DFT-r2SCAN gives tetragonal SnRu5Hf4 (No. 123) a Hf–Ru nearest-neighbor distance of 2.78 Å and a Ru–Sn nearest-neighbor distance of 2.78 Å. DFT-r2SCAN gives kesterite ZnAg2GeS4 an ε∞ (r2SCAN) of 6.51. PET-OMat-S (machine-learned potential) gives tetragonal PbLi8 (No. 139) a lowest zone-centre optic mode frequency (negative when imaginary) of 115.7 cm-1. HSE06 + SOC gives free holes in monoclinic Al2Te5 (No. 12) a (PF/τ)_max (300 K, abs(S) ≥ 100 μV/K) of 13 ×10¹⁰ W/(m K² s). DFT (LDA) gives a neutral O-site vacancy (VO) in double perovskite NbLuBa2O6 a vacancy-induced change in total magnetic moment of 1.04 μB. DFT (LDA) predicts that triclinic Al2Si4Se11 (No. 2) (remark: doubtful: it includes the strain energy of another functional's geometry) has a formation energy from the elements of -0.37 eV per atom. DFT-r2SCAN predicts that the orthorhombic NiMgAs (101) surface (No. 62) (spin polarization neglected) has a surface energy of 0.92 J/m^2. DFT-r2SCAN gives orthorhombic In4RhCa (No. 63) an electronic DOS at the Fermi energy of 0.42 per eV per atom. r2SCAN+rVV10 gives the monoclinic GaCa2GeP (001) surface (No. 11) (Ca-terminated, with Ge beneath) a Δz of surface Ca (positive away from the slab center) of -0.24 Å. DFT-HSE06 predicts that antiperovskite Na3OI has a theoretical lowest direct bandgap of 3.48 eV. DFT-r2SCAN gives trigonal ZnS (No. 156) a mn* parallel to the (001) plane of 0.21 m_0 and a c-axis electron effective mass of 0.23 m_0. In experiments on ZnS (wurtzite, P63mc), the electron mass is 0.28 m_e (in the basal plane) and the electron mass is 0.28 m_e (along c). DFT-r2SCAN gives monoclinic Ca2BaSi2 (No. 11) a reflectance at 450 nm of 48 %, a reflectance at 550 nm of 47 %, a reflectance at 633 nm of 42 % and a reflectance at 650 nm of 42 %. DFT-r2SCAN predicts that HfRh (Pm-3m) has a Hf RMS displacement per axis at 298 K of 0.079 Å and a Rh RMS displacement per axis at 298 K of 0.125 Å. optB88-vdW predicts that NbPt2 (P6/mmm) (at 12 GPa) has a V/N of 15.8 A^3/atom. In the lab, NbPt2 (Immm) at ambient pressure shows a volume of 15.60 Å³/atom (diffraction). r2SCAN+rVV10 with HSE06 band edges predicts that the cubic Cu3VSe4(100)/tetragonal LaSF(001) heterojunction has a VBO (Cu3VSe4 − LaSF) of 1.36 eV and a CBO (Cu3VSe4 − LaSF) of 0.699 eV. DFT-HSE06 gives monoclinic Pu2PaK3Te6 (No. 12) a theoretical lowest direct bandgap of 0.46 eV. r2SCAN+rVV10 predicts that Pm-3m TmTl(100) on Pnnm In4Se3(100) (remark: this method failed a lab check: work of separation) has an ideal work of separation of 2.83 J/m^2. DFT-r2SCAN predicts that tetragonal La5TlS8 (No. 82) has an energy separation ΔE to the next valence band of 0.76 eV. r2SCAN with HSE06 band edges predicts that a Cu-for-Zr substitution (CuZr) in ferroelectric orthorhombic ZrO2 (in the growth regime where the defect forms most readily) (remark: further charges may be stable) has a midgap formation energy of 0.98 eV. r2SCAN and HSE06 predicts that tetragonal TaEuNaKO5 (No. 129) has a frequency of the strongest IR mode of 331 cm-1, a band strength A of the most intense IR absorption of 1902 km/mol, a total intensity of the IR-active modes of 5436 km/mol and a max. polar LO freq. of 849 cm-1. r2SCAN+U predicts that Na2MnCl4 (Pbam) has a theoretical lowest direct bandgap of 4.45 eV. DFT-r2SCAN gives Zr3CoGa (C2/m) a Fermi-level DOS projected onto Zr 4d orbitals (per eV per Zr atom) of 1.09, a Fermi-level DOS projected onto Co 3d orbitals (per eV per Co atom) of 0.59, a Fermi-level DOS projected onto Ga 4s orbitals (per eV per Ga atom) of 0.036 and a Fermi-level DOS projected onto Ga 4p orbitals (per eV per Ga atom) of 0.24. DFT-r2SCAN gives Y3NiCu3 (C2/m) a CIELAB lightness L* of 81, an a* of 1, a b* (CIELAB color) of 6 and a colour coordinate C* (CIELAB) of 6. DFT-r2SCAN gives Y2Ru2Al (Cmce) a mean Bader charge on yttrium atoms of 1.57 e, a mean Bader charge on ruthenium atoms of -2.25 e and a mean Bader charge on aluminum atoms of 1.36 e.